{"compound": "Co₂PO₄F", "space_group": "I4₁/amd, #141", "method": "r2SCAN+U", "maximum local moment m_max [μB]": 2.63, "magnetisation μ0M [T]": 0.00, "energy advantage of parallel spin alignment over the best alternative arrangement [meV per magnetic atom]": -13}
{"compound": "Pt₅Gd₃Se", "space_group": "I4/mmm, #139", "method": "r2SCAN meta-GGA", "maximum local moment m_max [μB]": 7.03, "magnetisation μ0M [T]": 1.37, "magnitude of the spin polarisation of the Fermi-level density of states [%]": 3, "energy advantage of parallel spin alignment over the best alternative arrangement [meV per magnetic atom]": -4}
{"compound": "CoHfN", "space_group": "P4/nmm", "method": "r2SCAN meta-GGA", "maximum local moment m_max [μB]": 1.84, "magnetisation μ0M [T]": 0.56, "magnitude of the spin polarisation of the Fermi-level density of states [%]": 49, "energy advantage of parallel spin alignment over the best alternative arrangement [meV per magnetic atom]": -0.1}
{"compound": "double perovskite Mn₂LaBaO₆", "expt.": "saturation moment per atom = 0.6 μB (A-site ordered perovskite, tetragonal, in 5 T field, magnetization)", "method": "r2SCAN meta-GGA", "maximum local moment m_max [μB]": 2.99, "magnetisation μ0M [T]": 0.69, "magnitude of the spin polarisation of the Fermi-level density of states [%]": 100, "energy advantage of parallel spin alignment over the best alternative arrangement [meV per magnetic atom]": 21}
{"compound": "Cr₂MnNiO₆", "space_group": "R3, #146", "method": "DFT (PBE)", "maximum local moment m_max [μB]": 2.62, "magnetisation μ0M [T]": 0.84}
{"compound": "Mn₃MgLi₂O₈", "space_group": "R3̄m, #166", "expt.": "Mn3MgLi2O8 (P4332): net moment = 0.643 μB/atom (roughly, at 1.8 K, by magnetisation measurements, on a polycrystal); Mn3MgLi2O8 (cation-ordered cubic spinel, P4332): ordered moment = 3 μB (powder, for Mn, 1.8 K, SQUID magnetisation isotherm up to 7 T)", "method": "r2SCAN+U", "remark": "the magnetic order is undecided", "maximum local moment m_max [μB]": 2.65, "magnetisation μ0M [T]": 0.00, "energy advantage of parallel spin alignment over the best alternative arrangement [meV per magnetic atom]": 0.0}
{"compound": "Ti₂SeS₂", "space_group": "P1̄, #2", "method": "r2SCAN meta-GGA", "maximum local moment m_max [μB]": 0.49, "magnetisation μ0M [T]": 0.00, "magnitude of the spin polarisation of the Fermi-level density of states [%]": 0.0, "energy advantage of parallel spin alignment over the best alternative arrangement [meV per magnetic atom]": -11}
{"compound": "PdFe₁₃Pr₆", "space_group": "I4/mcm, #140", "method": "r2SCAN meta-GGA", "remark": "4f moments left out", "maximum local moment m_max [μB]": 2.90, "magnetisation μ0M [T]": 0.00, "magnitude of the spin polarisation of the Fermi-level density of states [%]": 0.0, "energy advantage of parallel spin alignment over the best alternative arrangement [meV per magnetic atom]": -5}
{"compound": "NiPr₂O₃F₂", "space_group": "Cccm, #66", "method": "r2SCAN+U", "remark": "4f moments left out", "maximum local moment m_max [μB]": 1.67, "magnetisation μ0M [T]": 0.00, "energy advantage of parallel spin alignment over the best alternative arrangement [meV per magnetic atom]": -86}
{"compound": "Mg2Cr5S7", "space_group": "Cm", "method": "r2SCAN meta-GGA", "maximum local moment m_max [μB]": 3.45, "magnetisation μ0M [T]": 0.00, "magnitude of the spin polarisation of the Fermi-level density of states [%]": 0.0, "energy advantage of parallel spin alignment over the best alternative arrangement [meV per magnetic atom]": -27}
{"compound": "OsBi₂LiO₆", "space_group": "R3, #146", "method": "HSE06 hybrid DFT", "maximum local moment m_max [μB]": 1.37, "magnetisation μ0M [T]": 0.00, "energy advantage of parallel spin alignment over the best alternative arrangement [meV per magnetic atom]": -29}
{"compound": "CoAlF6", "space_group": "Fm-3m", "method": "DFT (PBE)", "maximum local moment m_max [μB]": 3.00, "magnetisation μ0M [T]": 0.00, "energy advantage of parallel spin alignment over the best alternative arrangement [meV per magnetic atom]": -11}